Computed values

Task: estimate the r2SCAN0 result for RuO2 (space group Pa-3).
Answer: elastic constant C33 488 GPa, elastic constant C44 199 GPa and elastic constant C66 199 GPa
Experimentally, it has a C44 of 144 GPa (cubic Pa-3, Brillouin scattering).

Task: estimate the LAK result for tetragonal zirconium(IV) silicate (space group I4₁/amd, no. 141).
Answer: elastic constant C33 473 GPa, elastic constant C44 108 GPa and elastic constant C66 48.0 GPa
As measured, it has a C33 of 490 GPa (ultrasonic pulse superposition and phase comparison), a C44 of 113.3 GPa (zircon) and a C66 of 48.2 GPa (zircon).

Q: What does optB88-vdW give for L12 Cu3Au (space group Pm-3m)?
A: The elastic constant C33 is 174 GPa, the elastic constant C44 is 59.0 GPa and the elastic constant C66 is 59.0 GPa.
Experimentally, it has a C44 of 66.3 GPa (single crystal).

Q: What does HSE06 give for tetragonal ordered Ta₀.₅Nb₀.₅W₃ (space group P4/mmm, no. 123)?
A: The elastic constant C33 is 507.4 GPa, the elastic constant C44 is 110.9 GPa, the Poisson's ratio (Hill average) is 0.310, the longitudinal speed of sound in a polycrystal is 5.154 km/s, the transverse speed of sound in a polycrystal is 2.703 km/s and the elastic Debye temperature is 355.6 K.

Task: estimate the PBEsol result for tetragonal CoRh₄Al₅ (space group P4/m, no. 83).
Answer: elastic constant C33 326.4 GPa, elastic constant C44 125.8 GPa, Poisson's ratio (Hill average) 0.273, longitudinal speed of sound in a polycrystal 6.739 km/s, transverse speed of sound in a polycrystal 3.768 km/s and elastic Debye temperature 534.2 K

Q: What does PBEsol give for rhombohedral ordered SnS₁.₇₅Te₀.₂₅ (space group R3m, no. 160)?
A: The elastic constant C33 is 87.67 GPa, the elastic constant C44 is 24.03 GPa, the Poisson's ratio (Hill average) is 0.246, the longitudinal speed of sound in a polycrystal is 3.897 km/s, the transverse speed of sound in a polycrystal is 2.263 km/s and the elastic Debye temperature is 258.0 K.

Task: estimate the BLYP result for bcc elemental chromium.
Answer: elastic constant C33 385 GPa, elastic constant C44 79.0 GPa and elastic constant C66 79.0 GPa
In experiments on it, the C44 is 100 GPa (bcc, single crystal, 300 K, adiabatic).

Task: estimate the vdW-DF-cx result for YAB (yttrium aluminium borate).
Answer: elastic constant C33 258 GPa and elastic constant C44 72.7 GPa
Experimentally, YAl3(BO3)4 (R32) has a C33 of 270.9 GPa (295 K, ultrasonic pulse-echo) and a C44 of 74.9 GPa (295 K, ultrasonic pulse-echo).

Q: What does B3LYP give for chalcopyrite zinc germanium diphosphide?
A: The elastic constant C33 is 123 GPa, the elastic constant C44 is 66.6 GPa and the elastic constant C66 is 64.7 GPa.

Task: estimate the r2SCAN+rVV10 result for NaCl-type lithium iodide.
Answer: elastic constant C33 40.9 GPa, elastic constant C44 16.4 GPa and elastic constant C66 16.4 GPa
In the lab, LiI (Fm-3m) shows a C44 of 14.2 GPa (at room temperature).

Task: estimate the PBEsol result for tetragonal LaTiSb₂ (space group P4/nmm, no. 129).
Answer: elastic constant C33 109.2 GPa, elastic constant C44 53.26 GPa, Poisson's ratio (Hill average) 0.272, longitudinal speed of sound in a polycrystal 4.309 km/s, transverse speed of sound in a polycrystal 2.410 km/s and elastic Debye temperature 271.1 K

Task: estimate the PBEsol result for hexagonal Sc₃IrGa₂Al₃ (space group P6̄2m, no. 189).
Answer: elastic constant C33 200.3 GPa, elastic constant C44 94.97 GPa, Poisson's ratio (Hill average) 0.221, longitudinal speed of sound in a polycrystal 6.001 km/s, transverse speed of sound in a polycrystal 3.590 km/s and elastic Debye temperature 457.5 K

Task: estimate the PBEsol result for BaNi2Ge (space group P63/mmc).
Answer: elastic constant C33 110.0 GPa, elastic constant C44 12.16 GPa, Poisson's ratio (Hill average) 0.327, longitudinal speed of sound in a polycrystal 4.116 km/s, transverse speed of sound in a polycrystal 2.085 km/s and elastic Debye temperature 256.6 K

Q: What does PBEsol give for tetragonal BaZnAlSi₂ (space group I4̄m2, no. 119)?
A: The elastic constant C33 is 80.28 GPa, the elastic constant C44 is 47.64 GPa, the Drude plasma energy (mean over directions) is 4.492 eV, the Drude plasma energy (in the basal plane) is 4.298 eV, the Drude plasma energy (along c) is 4.857 eV and the resistivity times mean free path, ρλ (mean over directions) is 14.49 10⁻¹⁶ Ω m².

Task: estimate the PBEsol result for Ti2Mo2C3N (space group R-3m).
Answer: elastic constant C33 562.7 GPa, elastic constant C44 198.9 GPa, Poisson's ratio (Hill average) 0.245, longitudinal speed of sound in a polycrystal 9.029 km/s, transverse speed of sound in a polycrystal 5.245 km/s and elastic Debye temperature 807.8 K

Task: estimate the revPBE result for cubic Ca₄Al₆WO₁₆ (space group I4̄3m, no. 217).
Answer: elastic constant C33 103 GPa, elastic constant C44 51.2 GPa and elastic constant C66 51.2 GPa

Q: What does vdW-DF-cx give for B2 ruthenium monoaluminide?
A: The elastic constant C33 is 336 GPa, the elastic constant C44 is 132 GPa and the elastic constant C66 is 132 GPa.

Task: estimate the r2SCAN+rVV10 result for phenacite (beryllium orthosilicate).
Answer: elastic constant C33 407 GPa, elastic constant C44 91.0 GPa and elastic constant C66 95.9 GPa
In the lab, it shows a C33 of 391 GPa (phenacite, single crystal, 298 K) and a C44 of 91.4 GPa (phenacite, single crystal, 298 K).

Q: What does r2SCAN give for Sc2Rh4ZnAl (space group P4/mmm)?
A: The elastic constant C33 is 281.2 GPa, the elastic constant C44 is 80.53 GPa, the Poisson's ratio (Hill average) is 0.299, the longitudinal speed of sound in a polycrystal is 5.801 km/s, the transverse speed of sound in a polycrystal is 3.106 km/s and the elastic Debye temperature is 420.7 K.

Q: What does r2SCAN give for Sn2Pb5Si (space group R3m)?
A: The elastic constant C33 is 64.09 GPa, the elastic constant C44 is 13.80 GPa, the Poisson's ratio (Hill average) is 0.306, the longitudinal speed of sound in a polycrystal is 2.770 km/s, the transverse speed of sound in a polycrystal is 1.464 km/s and the elastic Debye temperature is 145.8 K.

Q: What does rev-vdW-DF2 give for orthorhombic CuSe₃Br (space group Pmna, no. 53)?
A: The elastic constant C33 is 61.7 GPa, the elastic constant C44 is 14.9 GPa and the elastic constant C66 is 10.3 GPa.

Q: What does PBE give for tetragonal zircon BiVO4 (space group I41/amd)?
A: The elastic constant C33 is 261 GPa, the elastic constant C44 is 34.6 GPa and the elastic constant C66 is 11.0 GPa.

Task: estimate the PBEsol result for trigonal Ta₄V₂C₃ (space group P3m1, no. 156).
Answer: elastic constant C33 489.5 GPa, elastic constant C44 112.2 GPa, Poisson's ratio (Hill average) 0.272, longitudinal speed of sound in a polycrystal 5.913 km/s, transverse speed of sound in a polycrystal 3.309 km/s and elastic Debye temperature 470.4 K

Task: estimate the PBEsol result for tetragonal Cd₂MgS₂Te (space group I4̄m2, no. 119).
Answer: elastic constant C33 55.15 GPa, elastic constant C44 22.09 GPa, Poisson's ratio (Hill average) 0.362, longitudinal speed of sound in a polycrystal 3.997 km/s, transverse speed of sound in a polycrystal 1.858 km/s and elastic Debye temperature 208.3 K